Computed values

r²SCAN predicts that tetragonal La2FePdN in P4/mmm, No. 123 has a log-log slope of magnetic moment versus volume of 1.07 and a bulk modulus of 93.5 GPa.
PBEsol+SOC gives Cs2NaScCl6 double perovskite in Fm-3m, No. 225 (same cell size and shape as Cs2NaTbCl6) a theoretical electronic band gap of 3.92 eV.
r²SCAN gives orthorhombic CaYNi2Al4 in Amm2, No. 38 a R(450 nm) of 53 %, a R(550 nm) of 50 %, a R(633 nm) of 49 % and a R(650 nm) of 50 %.
r²SCAN gives the (10-10) facet of trigonal MoAl5 in P321, No. 150 (outermost layer Mo3Al17, subsurface Mo4Al16) a mean tensile surface stress (τ_11 + τ_22)/2 of 0.8 N/m.
r²SCAN+rVV10 gives monoclinic CsLiPuBr5 in C2/c, No. 15 a formation energy of -1.89 eV atom⁻¹.
r²SCAN predicts that orthorhombic LaWB4 in Pbam, No. 55 has an elastic stiffness constant C44 of 208 GPa, an elastic stiffness constant C55 of 206 GPa and an elastic stiffness constant C66 of 152 GPa.
r²SCAN+rVV10 shifted to the HSE06 gap gives triclinic C24H22FeN4O2 in P-1, No. 2 a long-wavelength index of refraction of 1.77, an ion-clamped dielectric constant of 3.12, a refractive index at a wavelength of 589 nm of 1.80, a birefringence Δn at long wavelengths of 0.172, a birefringence Δn at 589 nm of 0.192 and an Abbe number (ν_d) of 33.
r²SCAN predicts that orthorhombic CaP6N12H4 in Cmce, No. 64 has a frequency of the most intense IR-active phonon of 1090 cm-1, an integrated IR intensity (strongest peak) of 4056 km/mol, a total integrated IR intensity of 26937 km/mol and a maximum polar-mode LO frequency ω_LO of 3418 cm-1.
r²SCAN gives tetragonal BaPd2SbP in I4/mmm, No. 139 a Ba-site V_zz of -2.95 ×10²¹ V/m², a η of the EFG at Ba of 0.00, an abs(C_Q) for Ba of 16.8 MHz, a frequency of the uppermost Ba NQR line of 8.41 MHz, a Sb-site V_zz of 16.3 ×10²¹ V/m² and a η of the EFG at Sb of 0.00.
PET-OMAD-S+D3(BJ) (machine-learned potential) gives trigonal W3MoS3Se5 in P3m1, No. 156 (+1% equibiaxial strain in (0001)) an E_strain of 3.069 meV/atom and a mean in-plane stress σ_∥ (positive = tensile) of 2.700 GPa.
r²SCAN gives orthorhombic CdBe2STe2 in C222, No. 21 (remark: without LO-TO splitting) an ω_max(Γ) of 483 cm-1.
r²SCAN gives hexagonal TiGe2 in P6222, No. 180 a formation energy of -0.38 eV atom⁻¹.
HSE predicts that VPd9Sn2 in P4/mmm has an average DOS within approximately ±0.4 eV of the Fermi level of 0.247 states/eV per atom, a spin polarization near E_F of 9.14 % and a largest atomic spin magnetic moment of 1.959 μ_B.
r²SCAN gives hexagonal Ti4SnGeN2 in P-6m2, No. 187 a Ti 3d projected DOS at the Fermi level (states/eV per Ti atom) of 1.05, a Sn 5s projected DOS at the Fermi level (states/eV per Sn atom) of 0.045, a Sn 5p projected DOS at the Fermi level (states/eV per Sn atom) of 0.18, a Ge 4s projected DOS at the Fermi level (states/eV per Ge atom) of 0.030, a Ge 4p projected DOS at the Fermi level (states/eV per Ge atom) of 0.23 and a N 2p projected DOS at the Fermi level (states/eV per N atom) of 0.068.
DFT-LDA predicts that SC16 GaAs in Pa-3 (remark: without LO-TO splitting) has an ω_max(Γ) of 255 cm-1. Measurements on GaAs (F-43m) find a highest zone-centre phonon of 269 cm⁻¹ (far-infrared ellipsometry).
r²SCAN+rVV10 with HSE06 band edges gives NiAs (10-10) [P63/mmc] deposited on InAs (110) [F-43m] (remark: this method failed a lab check: a barrier's change between two metals on one substrate) an electron Schottky barrier of -0.266 eV and a hole Schottky barrier of 0.557 eV.
HSEsol gives a Pb-on-In substitution in hexagonal Y3Rh2AgIn3 in P-62m, No. 189 (16.7% Pb-doped) an average DOS within approximately ±0.4 eV of the Fermi level of 0.436 states/eV per atom.
r²SCAN gives Na3PaSn2S6 in C2/m an average Na Bader charge of 0.87 e, an average Pa Bader charge of 2.31 e, an average Sn Bader charge of 1.11 e and an average S Bader charge of -1.19 e.
r²SCAN with HSE06 band edges gives N on O's site in MgCdO2 in R-3m (in the growth that favours it most) an E_form (E_F at midgap) of 3.69 eV.
DFT-LDA gives trigonal VTe2 in P-3m1, No. 164 (shear strain of +1.2% between the [1-100] and [0001] directions) (remark: doubtful) a lowest ω_opt(Γ) (< 0 if imaginary) of 110.3 cm-1.
r²SCAN predicts that monoclinic LuBiO3 in C2/c, No. 15 has an average Lu Bader charge of 2.21 e, an average Bi Bader charge of 1.83 e and an average O Bader charge of -1.35 e.
r²SCAN gives tetragonal Nb4FeSi in P4/mcc, No. 124 (remark: metallic, and in good metals electrons carry most of the heat) a ratio of bulk to shear moduli (K/G) of 1.90, a longitudinal elastic wave velocity (v_l) of 6.39 km/s, a S-wave velocity V_S of 3.56 km/s, a mean sound speed of 3.96 km/s, a Debye temperature T_D of 466 K and a lower limit of lattice thermal conductivity of 1.2 W/(m·K).
rVV10 predicts that C12H4I4Se2S4 in P-1 (remark: doubtful: the cell isn't fully relaxed) has a volume of 17.8 Å^3/atom.
r²SCAN gives monoclinic BaAmF5 in C2/c, No. 15 a m*_DOS (electrons) of 22 m₀, a conduction-band effective DOS at 300 K of 2.5e+21 cm^-3, an energy offset of the next same-spin conduction band of 2.64 eV, a hole density-of-states effective mass of 39 m₀, an effective density of states for holes at T = 300 K of 6.1e+21 cm^-3 and a splitting between the top valence band and the next same-spin band of 0.05 eV.
r²SCAN+rVV10 shifted to the HSE06 gap gives monoclinic BaSe2 in Cm, No. 8 a long-wavelength index of refraction of 2.37, an ion-clamped dielectric constant of 5.63, a refractive index at a wavelength of 589 nm of 2.73, a birefringence Δn at long wavelengths of 0.609, a birefringence Δn at 589 nm of 0.961 and a direct-transition absorption onset at α = 1 × 10⁴ cm⁻¹ of 2.22 eV.
r²SCAN gives BaZrTeO6 in P-31c a volume of 16.2 Å^3/atom.
r²SCAN gives tetragonal Sc5Zn2Sn in I4/mcm, No. 140 an electron population outside the atomic regions per formula unit of 0.31.
r²SCAN gives tetragonal MnRhCuAu in I-4m2, No. 119 a DOS at the Fermi level (SOC included) of 0.57 per eV per atom.
r²SCAN predicts that hexagonal Hf3Pd2Zn3 in P-62m, No. 189 has a L* of 80, a redness (a*) of 4, a yellowness (b*) of 3 and a metric chroma C*_ab of 5.
r²SCAN gives orthorhombic CaEu2YbAs2O in Immm, No. 71 a formation energy of -1.95 eV atom⁻¹.
r²SCAN predicts that YAgMo2O8 in I-4m2 has a Mo–O nearest-neighbor distance of 1.77 Å, an Y–O nearest-neighbor distance of 2.31 Å and an Ag–O nearest-neighbor distance of 2.38 Å.
r²SCAN+rVV10 with HSE06 band edges predicts that a Br-on-Se substitution in orthorhombic CsAsSe2 in Pbca, No. 61 (8c site (0.14, 0.03, 0.42)) has a zero-phonon line for electron capture in charge state +1 of 1.21 eV, a lattice relaxation energy for electron capture by the +1 charge state of 0.74 eV, a mean phonon energy of the q → q − 1 electron-capture transition with q = +1 of 18 meV, a lower limit of the Huang-Rhys parameter for electron capture at q = +1 of 40.3, a classical ΔE_b for nonradiative electron capture at charge +1 of 0.08 eV and a free-to-bound emission peak (radiative electron capture, initial q = +1) of 0.48 eV.